r2SCAN+rVV10 with HSE06 band edges gives interstitial Ba in BaAgSb [P63/mmc] (optimal growth conditions for forming the defect) a ΔE_f(q = +2) with the Fermi energy at the VBM of 3.28 eV.

r2SCAN predicts that La9MgIn2 [P4/mmm] has a bulk elastic modulus of 34 GPa.

HSE06 gives a neutral missing Ti atom in TiMnAl2 [P4/mmm] (relative to the pure elements, supercell of 32 atoms) (remark: doubtful: it includes the strain energy of another functional's geometry) a formation energy of 1.76 eV.

r2SCAN gives a (001)-oriented surface of KOH [P21/c] (top layer H, then O) a specific surface energy of 0.32 J/m2.

HSE06 gives BiSc2IrO8 [Cmmm] an electronic part of the relative permittivity (ε_el) of 6.18, a refractive index n of 2.49, a linear birefringence of 0.645, a normal-incidence reflectivity from ε_∞ of 0.182 and an electronic polarizability volume of 22.2 Å³ per formula unit.

r2SCAN gives CrNiPt2 [I4/mmm] an unscreened free-carrier plasma energy ħω_p of 5.19 eV, a Q_LSP (−ε′/ε″) at 633 nm of 0.30, a percentage of solar radiation absorbed by an opaque slab of 32 %, a luminous transmittance of a 10 nm thick film of 21 % and an absorptive part ε_2 of the interband dielectric function averaged from 800 to 2500 nm of 51.

HSE06+SOC predicts that holes in HgCd2SeS2 [Cmc21] has a Seebeck coefficient (1e+18 cm⁻³ doping, 600 K) of 632 μV K⁻¹, a Seebeck coefficient (1e+19 cm⁻³ doping, 600 K) of 435 μV K⁻¹, a Seebeck coefficient (1e+20 cm⁻³ doping, 600 K) of 246 μV K⁻¹ and a Seebeck coefficient (1e+21 cm⁻³ doping, 600 K) of 104 μV K⁻¹.

r2SCAN predicts that a (010)-oriented surface of wurtzite-derived CdGeN2 (top layer N, then CdGe) has a shift of the outer N atoms toward the vacuum, relative to the slab midplane of 0.07 Å.

r2SCAN gives CuInHfTe2S [Cmcm] a conduction-band effective mass of 0.27 m_0.

r2SCAN with HSE06 band edges gives Al on C's site in SiC [P3m1] (site 1c at 2/3 1/3 0.95) a luminescence band width at room temperature for capture of a hole by the defect with charge -1 of 0.42 eV.

HSE06+SOC predicts that hole carriers in Ba2MgSeO6 [Fm-3m] has a (PF/τ)_max (300 K) of 34 ×10¹⁰ W/(m K² s), a (PF/τ)_max (600 K) of 57 ×10¹⁰ W/(m K² s) and a (PF/τ)_max (900 K) of 66 ×10¹⁰ W/(m K² s).

r2SCAN gives Ag3SeF8 [C222] a d_NN(Se–F) of 1.93 Å and a d_NN(Ag–F) of 2.14 Å.

r2SCAN+rVV10 with HSE06 band edges predicts that Co on the Sm site in CsSmSiS4 [P212121] has a zero-phonon energy for electron capture at a centre of charge 0 of 2.25 eV, a structural relaxation energy after a defect of charge 0 captures an electron of 0.68 eV, a mean energy of the phonons coupled to electron capture by a center of charge 0 of 36 meV, a S (Huang–Rhys, lower bound) for e⁻ capture at q = 0 of 18.8, a classical electron capture barrier for charge state 0 of 0.91 eV and an emission peak energy for radiative electron capture in charge state 0 of 1.57 eV.

r2SCAN predicts that a (112)-oriented surface of TiNiSi-type MnCoGe has a specific surface energy of 1.62 J/m2.

r2SCAN gives SiBCNH3Cl5 [P21/m] an atomic volume of 19.3 A^3/atom. As measured, it has a volume of 18.13 Å³/atom (100 K, diffraction).

r2SCAN gives CoCu4In3 [P3m1] a magnetization M of 0.24 μ_B/atom.

r2SCAN+U gives Ac2FeAlO6 [P4/mbm] a relative mass loss Δm/m_0 for the first O2 release step of 3.8 %.

LDA gives RuCo2NiGe2 [P3m1] a magnetization M of 0.10 μ_B/atom.

r2SCAN+rVV10 with HSE06 band edges gives P on S's site in GeAsS [Pnna] (in the growth that favours it most) a defect formation energy at mid-gap of 0.99 eV.

r2SCAN predicts that chalcopyrite-type ZnSiP2 has an atomic volume of 18.9 A^3/atom.

G0W0 from r2SCAN+U gives FeRuO4 [I41md] (start: r²SCAN+U) a spin splitting of the conduction band minimum from G0W0 on top of r2SCAN+U of 0.00 eV and an exchange splitting of the valence band maximum from G₀W₀ on top of r²SCAN+U of 0.00 eV.

r2SCAN predicts that SrPd2Sn [Pnma] has a 450 nm reflectance of 50 %, a 550 nm reflectance of 52 %, a 633 nm reflectance of 51 % and a 650 nm reflectance of 50 %.

r2SCAN gives Li2PaTiSe4 [P2/m] a density of states at the Fermi level of 0.037 per eV per atom.

TM gives GeSe [P63/mmc] (remark: doubtful: it includes the strain energy of another functional's geometry) a ΔE_f of -0.12 eV/atom. Experiment gives GeSe (Pnma) a formation enthalpy of -50.3 kJ/mol, or -0.261 eV/atom (298.15 K, fluorine combustion calorimetry).